Simulation summary

orthorhombic Al3 N2 P1 (space group Cmc2₁, No. 36)
functional: GW (G₀W₀@r²SCAN)
calculated direct band gap: 3.984 eV

chalcopyrite AgGaSe2 (space group I-42d), +1.6% uniaxial strain along [110]
functional: evGW0@r²SCAN
calculated direct band gap: 1.377 eV
expt.: unstrained AgGaSe2 (I-42d): band gap = 1.83 eV (direct)

NaSeO4 (space group P-1)
functional: HSE06 hybrid DFT
calculated direct band gap: 5.144 eV

triclinic C₈H₆BrN₃O₂ (space group P1̄, No. 2), biaxially strained by -1.2% in the (001) plane
functional: DD-r²SCANH
calculated direct band gap: 5.526 eV

orthorhombic B1 H5 I1 N1 (space group Cmc2₁, No. 36)
functional: r²SCAN+rVV10
calculated direct band gap: 4.877 eV

triclinic HgVO₃ (mercury vanadium oxide) (space group P1̄, No. 2), 2D sheet, layer number N = 1
functional: rVV10
calculated direct band gap: 2.198 eV

tetragonal Ba4 I1 Sb1 Te2 (space group I4/mmm, No. 139)
functional: HSE06 hybrid DFT
calculated direct band gap: 1.280 eV
orientationally averaged effective hole mass (harmonic average): 0.425 m0

frankdicksonite (BaF₂), biaxially strained by +0.8% in the (110) plane
functional: evGW@r²SCAN
calculated direct band gap: 11.06 eV
expt.: unstrained BaF2 (Fm-3m): smallest direct gap = 11.0 eV (far-UV reflectance)

trigonal Cd₃Hg₂Zn₃S₈ (cadmium mercury zinc sulfide) (space group P3m1, No. 156), pressurized to 4.5 GPa
functional: r²SCAN+SOC
calculated direct band gap: 1.078 eV

tetragonal LiAlS₂ (lithium aluminum sulfide) (space group I4̄2d, No. 122)
functional: optB88-vdW
calculated direct band gap: 3.639 eV

monoclinic As1 Ba4 Bi1 Mg2 Sb2 (space group Pm, No. 6)
functional: HSE12s
calculated direct band gap: 0.986 eV

monoclinic Ca2 Lu1 O6 Sb1 (space group C2/m, No. 12)
functional: r2SCAN meta-GGA
calculated direct band gap: 4.454 eV

orthorhombic Ag2 Ge1 S3 (space group Cmc2₁, No. 36), biaxially strained by +0.8% in the (100) plane
functional: HSE06 hybrid DFT
calculated direct band gap: 1.898 eV
strain energy: 0.669 meV per atom
average in-plane stress (σ_xx + σ_yy)/2 (tensile > 0): 0.632 GPa
expt.: unstrained Ag2 Ge1 S3 (Cmc21): smallest direct gap = 2.13 eV (powder, UV-vis diffuse reflectance)

In2GaYN4 (space group Amm2)
functional: DFT (PBEsol)
calculated direct band gap: 0.474 eV

Al2SSe2 (space group Cc), +2% biaxial strain in the (010) plane, other dimensions held
functional: DD-r²SCANH
calculated direct band gap: 4.329 eV

Ag4CdHgBr8 (space group Amm2)
functional: HSE06 hybrid DFT
calculated direct band gap: 2.369 eV
median optical transition energy: 8.417 eV

monoclinic Cd1 Hg1 Mg1 S4 Zn1 (space group Pm, No. 6)
functional: r2SCAN meta-GGA
calculated direct band gap: 1.651 eV

tetragonal Na2 P1 S4 Tl1 (space group I4̄2m, No. 121)
functional: GW (G₀W₀@r²SCAN)
calculated direct band gap: 4.388 eV

monoclinic SrO₂ (strontium oxide) (space group C2/c, No. 15), shear strain of +1.5% between the [010] and [001] directions
functional: HSE06 hybrid DFT
calculated direct band gap: 5.409 eV
strain energy: 0.420 meV per atom
shear stress: 0.548 GPa

rhombohedral NaScBi₂O₆ (sodium scandium bismuth oxide) (space group R3, No. 146), biaxially strained by -3% in the (0001) plane
functional: SCAN0
calculated direct band gap: 2.982 eV

MgHgTe2 (space group R3m)
functional: revM06
calculated direct band gap: 2.510 eV

CuPt-type InAlP₂, biaxially strained by -3% in the (0001) plane
functional: rev-vdW-DF2
calculated direct band gap: 1.406 eV
expt.: Al0.5In0.5P (alloy, F-43m): smallest direct gap = 2.61 eV (film, 6e+17 carriers per cm³, p-type cladding layer in laser structure, photoreflectance)

tetragonal Ag1 Ga1 Se4 Si1 (space group I4̄, No. 82)
functional: DFT (PBEsol)
calculated direct band gap: 1.705 eV

orthorhombic CdHg₂Zn₃Se₆ (cadmium mercury zinc selenide) (space group Pmm2, No. 25)
functional: PBE0-1/3
calculated direct band gap: 2.403 eV

LuGa4AlP6 (space group P3m1)
functional: HSE06 hybrid DFT
calculated direct band gap: 2.337 eV
orientationally averaged effective hole mass (harmonic average): 0.343 m0

trigonal Cd3 Mg1 S1 Se3 (space group P3m1, No. 156)
functional: HSE06 hybrid DFT
calculated direct band gap: 1.996 eV

tetragonal KMg₄Sb₃ (potassium magnesium antimonide) (space group P4/mmm, No. 123), pressurized to 2 GPa
functional: HISS+SOC
calculated direct band gap: 1.433 eV

orthorhombic Pb1 Se1 Sn1 Te1 (space group Pmm2, No. 25), uniaxial strain ε = -1% along [100]
functional: vdW-DF
calculated direct band gap: 0.166 eV

trigonal TiSnPtSe₆ (titanium tin platinum selenide) (space group P312, No. 149), pressurized to 6 GPa
functional: B3LYP
calculated direct band gap: 0.560 eV

tetragonal Ba₄CaTe₅ (barium calcium telluride) (space group I4/mmm, No. 139)
functional: HSE06 hybrid DFT
calculated direct band gap: 2.258 eV

orthorhombic BaSr₃O₈ (barium strontium oxide) (space group Fmmm, No. 69), uniaxial strain ε = -2% along [001]
functional: evGW0@PBEsol
calculated direct band gap: 5.235 eV

tetragonal Cd₂Hg₂ZnSe₅ (cadmium mercury zinc selenide) (space group I4̄m2, No. 119), (100)-oriented surface, 4.2-Å-thick slab
functional: HISS
calculated direct band gap: 2.511 eV